crystal & space group & case & lab value & method & remark & result \\
\hline
ScZnInGa intermetallic & Pmmm & - & - & r2SCAN & - & stiffness coefficient c44 59.8 GPa; stiffness coefficient c55 58.2 GPa; stiffness coefficient c66 55.7 GPa \\
Ca2SiS4 & Fddd & - & - & r2SCAN & - & energy above hull (E_hull) 54 meV atom⁻¹; cohesion energy 4.67 eV atom⁻¹; D_calc 2.32 g/cm^3 \\
nickelphosphide (Ni₃P) & - & - & - & r2SCAN & - & rigidity modulus 63 GPa; Young modulus 173 GPa \\
amorphous O₇₅W₂₅ & - & O-site Cl, site-averaged & - & HSE06 & this method failed its lab check; a learned potential made the glass; the carrier often lies away from the defect & (0/-) defect level above the top of the valence band 3.46 eV; (0/-) defect level below the bottom of the conduction band 0.31 eV; (+/-) defect level above the top of the valence band 3.37 eV; (+/-) defect level below the bottom of the conduction band 0.40 eV \\
Tl2CdNiF6 & Fm-3m & - & - & r2SCAN+U & - & energy offset ΔE to the next same-spin valence band 0.00 eV \\
NbFe₄Au intermetallic & F4̄3m & - & - & HISS & - & calculated electronic band gap 0.00 eV \\
BiRhI6 & C2 & -2.25% uniaxial strain along [100] & - & HSE06+D3(BJ) & - & calculated minimum vertical band gap 1.986 eV; E_strained − E_unstrained 1.619 meV atom⁻¹; uniaxial stress (tension positive) -0.653 GPa \\
sodium lithium molybdenum fluoride Na₂LiMoF₆ & Fm3̄m & - & - & r2SCAN+D3(BJ) & doubtful & orientationally averaged effective hole mass (harmonic average) 5.330 mₑ \\
Cu3TaTe2S2 & Cmm2 & - & - & r2SCAN & - & rigidity modulus 25.5 GPa; Young modulus 62.9 GPa; lateral contraction ratio ν 0.23; D_calc 6.09 g/cm^3; bulk modulus under hydrostatic loading 38.7 GPa; universal anisotropic index 0.27 \\
TiZn7 & Fm-3m & - & - & PBEsol & - & near-Fermi-level density of states (DOS, window half-width ≈ 0.4 eV) 0.599 states/eV per atom \\
copper indium fluoride Cu₂InF₆ & Pnnm & - & - & r2SCAN+U & - & energy above hull (E_hull) 95 meV atom⁻¹; D_calc 4.83 g/cm^3 \\
Pb2STe & R3m & +1% biaxial strain in the (0001) plane & - & TASK & - & calculated electronic band gap 1.49 eV \\
PmCoH6 & R-3m & - & - & r2SCAN & - & effective mass of electrons 0.67 mₑ \\
Sr2CaPbS4 & P2/m & - & - & r2SCAN shifted to the HSE06 gap+SOC & - & static refractive index n(0) 2.39; ε_inf 5.71; RI at 589 nm 2.55; long-wavelength refractive-index anisotropy 0.028; birefringence at 589 nm 0.041; Abbe number 10 \\
Sc₂Rh intermetallic & I4/mcm & - & - & r2SCAN & - & resistivity × MFP, worst axis 19.4 ×10⁻¹⁶ Ω m²; charge-current spin polarization Pj -14 % \\
copper nickel telluride Cu₇Ni₂Te₁₂ & Pm & - & - & r2SCAN+rVV10 & - & D_calc 6.92 g/cm^3; formation energy ΔEcp relative to the most competing phases 31 meV atom⁻¹; cohesion energy 3.36 eV atom⁻¹; electronic density of states at the Fermi level N(EF) 0.34 per eV per atom \\
C₁₇H₁₆OS & P1̄ & - & - & r2SCAN+rVV10 shifted to the HSE06 gap & - & RI at 589 nm (28° from the c axis) 1.74; refractive index for 589 nm light polarised at an angle of 47° to the b-axis 1.78; refractive index for 589 nm light polarised at an angle of 43° to the a-axis 1.92 \\
La2Pd3AuSi4 & P-4m2 & - & - & r2SCAN & - & R at λ = 450 nm 46 %; R at λ = 550 nm 46 %; R at λ = 633 nm 50 %; R at λ = 650 nm 50 % \\
KAu₃In₄ intermetallic & P4/mmm & - & - & r2SCAN & - & In NQCC (absolute value) 32.0 MHz; highest In NQR frequency 4.97 MHz \\
Hg₂(AsO₄)F & C2/c & F monovacancy, at the chemical potentials of the host's decomposition phases & - & r2SCAN with HSE06 band edges & - & formation energy with the Fermi level at midgap -0.16 eV \\
Ga₅N₄Sb & R3m & under biaxial strain of +1% in the (0001) plane, other dimensions fixed & - & MS-B86bl & - & near-Fermi-level density of states (DOS, window half-width ≈ 0.2 eV) 0.132 states/eV per atom \\
MgCoGa & I4mm & - & - & optB88-vdW & doubtful: it includes the strain energy of another functional's geometry & E_form -0.10 eV atom⁻¹ \\
nickel iridium germanide NiIrGe₂ & Pmn2₁ & - & - & r2SCAN & - & rigidity modulus 85.7 GPa; Young modulus 220 GPa; lateral contraction ratio ν 0.28; D_calc 11.3 g/cm^3; bulk modulus under hydrostatic loading 167 GPa; universal anisotropic index 0.38 \\
CaMgPt₂Al₂ intermetallic & P3̄m1 & Al-site Zn, site fraction 1/12 & - & BEEF-vdW & - & energy of substitution 0.45 eV \\
Y₄CuPSe₂ & P2/m & - & - & r2SCAN & - & interband part of Im ε(ω) at a photon energy of 3 eV 7.8; interband part of Im ε(ω) at a photon energy of 5 eV 7.0 \\
SrSb₂S₄ & Cmcm & - & - & r2SCAN+SOC & - & valence-band spin splitting Δv 0.00 meV; coefficient α of the SOC-induced valence-band spin splitting 0.00 eV Å; spin splitting ΔCB 0.00 meV; coefficient α of the linear-in-k spin splitting in the conduction band 0.00 eV Å \\
potassium iron neptunium oxide K₄FeNp₃O₁₂ & Im3̄m & - & - & r2SCAN & - & calculated E_gap with SO coupling 0.00 eV \\
SmAlO₃ perovskite & - & - & a = 5.29, b = 7.474, c = 5.291 Å (diffraction, on the paper's own axes) & LAK & - & cell parameter a 5.322 Å; unit-cell parameter b 7.523 Å; unit-cell parameter c 5.319 Å \\
Sc₂Au₄Al₃ intermetallic & Cmce & - & - & r2SCAN & - & ε1 at 633 nm -3.6; imaginary part of the dielectric constant at a wavelength of 633 nm 15 \\
Ag₂In₄BiSbTe₄ & C222 & - & - & PET-MAD-S 1.6+D3(BJ) (machine-learned potential) & - & E_form -0.26 eV atom⁻¹ \\
Ca3ErTi4O12 & Pm & - & - & HSE06 & 4f levels left out & calculated single-spin-channel band gap 4.58 eV \\
V₅NiRu₆ intermetallic & Immm & - & - & r2SCAN+SOC & - & magnetic anisotropy constant K 0.11 MJ/m³; E_MAE 0.018 meV per magnetic atom; magnetization due to electron spin 0.06 T \\